First-principles data

1. monoclinic Ba2LaBiO6 (space group #12), zirconium at the lanthanum position: DD-RSH-CAM (2+/1+) defect level above the top of the valence band 0.50 eV, (2+/1+) defect level below the bottom of the conduction band 4.13 eV
2. orthorhombic Sr2Zn5In (space group #63): r2SCAN EFG V_zz (In) 8.39 ×10²¹ V/m², EFG asymmetry (In) 0.25, magnitude of the In quadrupole coupling constant 157 MHz, In NQR frequency ν_NQR (highest line) 26.0 MHz
3. orthorhombic CaAuZn (space group #44): r2SCAN formation energy from the elements -0.64 eV/atom
4. monoclinic C15H20O2 (space group #9): HSE06 calculated electronic band gap 5.03 eV
5. hexagonal LaPd2Hg3 (space group #191): r2SCAN B_0 93 GPa
6. orthorhombic Ca2Bi3 (space group #71): r2SCAN+rVV10 average interband contribution to Im(ε) in the 800–2500 nm range 8.5
7. hexagonal SrPd6Si4 (space group #187): r2SCAN reflectance (λ = 450 nm) 43 %, reflectance (λ = 550 nm) 46 %, reflectance (λ = 633 nm) 51 %, reflectance (λ = 650 nm) 53 %
8. Rb2KCrBr6 (space group P21/c): r2SCAN+U+rVV10 EFG V_zz (Rb) -1.83 ×10²¹ V/m², EFG asymmetry (Rb) 0.28, magnitude of the Rb quadrupole coupling constant 5.92 MHz, Rb NQR frequency ν_NQR (highest line) 3.00 MHz, EFG V_zz (K) -0.29 ×10²¹ V/m², EFG asymmetry (K) 0.79
9. monoclinic Tl2PoCl6 (space group #14): r2SCAN+rVV10 Po–Cl nearest-neighbor distance 2.60 angstrom, Tl–Cl nearest-neighbor distance 3.25 angstrom
10. monoclinic Zr4CoGe3 (space group #6): r2SCAN volume per atom 18.4 Å^3/atom
11. rhombohedral Ba2RhCu2 (space group #166): r2SCAN+rVV10 unscreened plasma frequency 3.01 eV, Fermi-surface rms average of v_F 3.75 ×10⁵ m/s, ρλ 22.0 ×10⁻¹⁶ Ω m², lowest Drude plasma frequency 2.95 eV, highest plasma frequency ω_p in any direction 3.14 eV, resistivity scaling figure of merit ρλ for the best axis 19.3 ×10⁻¹⁶ Ω m²
12. orthorhombic Ca2Pt2Ge (space group #43): HSE06 calculated electronic band gap 0.00 eV
13. orthorhombic TlYbInTe3 (space group #63): r2SCAN+rVV10 orbital-resolved DOS at E_F for Tl 6s (eV⁻¹ per Tl atom) 0.004, orbital-resolved DOS at E_F for Tl 6p (eV⁻¹ per Tl atom) 0.047, orbital-resolved DOS at E_F for Yb 5d (eV⁻¹ per Yb atom) 0.016, orbital-resolved DOS at E_F for Yb 4f (eV⁻¹ per Yb atom) 2.55, orbital-resolved DOS at E_F for In 5s (eV⁻¹ per In atom) 0.061, orbital-resolved DOS at E_F for In 5p (eV⁻¹ per In atom) 0.017
14. monoclinic Bi2Se3 (space group #11), n-type carriers: HSE06+SOC (PF/τ)_max (300 K, abs(S) ≥ 100 μV/K) 7.2 ×10¹⁰ W/(m K² s)
15. W2Mo2S2Te5Se (space group Cm), -1.5% biaxial strain in the (001) plane: HSE06+D3 calculated electronic band gap 1.32 eV
16. Pb5Se4Te (space group Immm): PBEsol frequency of the lowest Γ-point optical mode (negative values denote imaginary frequencies) 21.07 1/cm
17. rhombohedral BaB2GeO6 (space group #148): PBEsol (remark: doubtful: two programs disagree under PBEsol) conduction-band effective mass 1.29 m₀
18. hexagonal KMn(CO3)F (space group #188): r2SCAN+U square root of the per-axis mean-square displacement (MSD) of K at 298 K 0.132 angstrom, square root of the per-axis mean-square displacement (MSD) of Mn at 298 K 0.109 angstrom, square root of the per-axis mean-square displacement (MSD) of C at 298 K 0.101 angstrom, square root of the per-axis mean-square displacement (MSD) of O at 298 K 0.131 angstrom, square root of the per-axis mean-square displacement (MSD) of F at 298 K 0.175 angstrom
19. monoclinic MnNbTe4 (space group #10): HSE06 calculated electronic band gap 0.00 eV
20. Mg6Pd16Si7 (space group Fm-3m): r2SCAN EFG V_zz (Mg) 0.99 ×10²¹ V/m², EFG asymmetry (Mg) 0.00, magnitude of the Mg quadrupole coupling constant 4.76 MHz, Mg NQR frequency ν_NQR (highest line) 1.43 MHz
21. orthorhombic Ti2P(112) (space group #62): r2SCAN surface energy per unit area 2.03 J m⁻²
22. MnP-type PtGe (space group #62): r2SCAN+rVV10 volume per atom 16.2 Å^3/atom [expt.: volume 16.14 Å³/atom (diffraction)]
23. YPd14Au (space group P4/mmm): r2SCAN L* (CIELAB colour) 84, a* 0.00, CIE b* 5, CIELAB chroma C* 5
24. α-Ga2O3 (space group R-3c): r2SCAN average static dielectric constant 13.6, average polar phonon energy 80 meV, ⟨ħω_ph⟩ 49 meV [expt.: Ga2O3 (alpha, corundum, R-3c): static permittivity 18.01 (film, along c, 300 K, infrared ellipsometry with LST relation)]